Simulation summary

stannite Cu2ZnSiTe4 [I-42m] by AFQMC on cohesion (against r2SCAN) -> auxiliary-field quantum Monte Carlo correction to the cohesive energy 0.02 eV per atom
monoclinic Ba4Sr2Pd [#12] by DFT (r2SCAN) -> shear modulus of elasticity 6.2 GPa, Young's modulus of elasticity 15.5 GPa, Poisson ratio (ν) 0.26, D_calc 3.54 g/cm^3, bulk modulus under hydrostatic loading 10.6 GPa, universal elastic anisotropy index 0.84
orthorhombic Rb3ScBi2 [#72] by r2SCAN + spin-orbit coupling -> spin-splitting energy ΔE (VB) 0.00 meV, valence-band spin-splitting constant 0.00 eV Å, conduction-band spin splitting Δ_c 0.00 meV, conduction-band spin-splitting coefficient α 0.00 eV Å
SnO2 [Pnma] by DFT (r2SCAN) -> volume per atom 13.2 Å³ per atom; vs experimental value: SnO2 (P42/mnm): volume = 11.92 Å³/atom (diffraction)
monoclinic Mg3VO4 [#13] by r2SCAN+U -> thermal-conductivity-weighted median phonon mean free path Λ_50 at room temperature (Boltzmann transport, r2SCAN with Hubbard U) 43.8 nm, four-phonon scattering fraction for heat-carrying modes at room temperature from the Boltzmann transport equation with r2SCAN+U 5.6 %, enhancement of lattice thermal conductivity by isotopic purification at room temperature (r2SCAN+U) 4.4 %
tetragonal Nb2Ni2Ir [#127] by DFT (r2SCAN) -> volume-normalised absorption cross-section of a small spherical particle in water over 400–700 nm 7.1 μm²/μm³, volume-normalised absorption cross-section of a small spherical particle in water over 700–1350 nm 3.4 μm²/μm³
tetragonal Ta2MnRh9 [#123] by DFT (r2SCAN) -> Mn quadrupolar coupling constant C_Q (absolute value) 2.24 MHz, highest Mn NQR frequency 0.672 MHz
monoclinic Li2Pb3Se4 [#12] by r2SCAN shifted to the HSE06 gap + spin-orbit coupling -> principal index of refraction at λ = 589 nm with vibration direction 3° from c 3.93, refractive index along the b axis at 589 nm 4.54, refractive index nearly perpendicular to (100) at a wavelength of 589 nm 4.51
cubic ZrRhZnAl [#216] by DFT (r2SCAN) -> λ at the reflectance dip 390 nm, dip reflectance 43 %
CoIr [Pnma] by DFT (r2SCAN) -> per-atom electron population of the occupied Co(3d) states 7.7, DOS-weighted average of E − E_F over occupied Co 3d states -2.74 eV, per-atom electron population of the occupied Ir(5d) states 7.9, DOS-weighted average of E − E_F over occupied Ir 5d states -3.87 eV
hexagonal KLaSe2 [#194] by r2SCAN+rVV10 -> minimum lanthanum–selenium bond distance d_min 3.02 Å, minimum potassium–selenium bond distance d_min 3.35 Å
tetragonal Ba2Al2O5 [#121] by HLE16 -> one-third of the trace of the high-frequency dielectric tensor 3.213, n_avg (long-wavelength limit, mean over directions) 1.793, linear birefringence (e-ray index minus o-ray index) 0.002
WB [I41/amd] by DFT (r2SCAN) -> D_calc 11.10 g/cm^3, energy relative to the most stable decomposition products 1214 meV/atom, cohesive energy per atom 6.24 eV per atom, DOS(E_F) 0.47 per eV per atom; vs experimental value: WB (tetragonal, I41/amd): density = 15730 kg/m³, cohesive energy = 7.73 eV per atom (atomization energy from thermochemical data at 298 K)
monoclinic Ca3Al2As4 [#15], (010)-plane biaxial strain: +1.2% by PET-MAD-S 1.6 (machine-learned potential) -> E(ε) − E(0) 2.238 meV/atom, mean in-plane stress σ_∥ (positive = tensile) 1.182 GPa
trigonal LiAc3Ti2O9 [#164] by DFT (r2SCAN) -> V_zz(Li) -0.073 ×10²¹ V/m², quadrupole asymmetry parameter for lithium 0.00, Li quadrupolar coupling constant C_Q (absolute value) 0.070 MHz, highest Li NQR frequency 0.035 MHz, V_zz(Ti) 0.45 ×10²¹ V/m², quadrupole asymmetry parameter for titanium 0.00
monoclinic V3S4 (110) surface [#12], 6.1 Å thick film by DFT (LDA) (remark: not the ground state) -> total magnetic moment per atom 0.23 μB/atom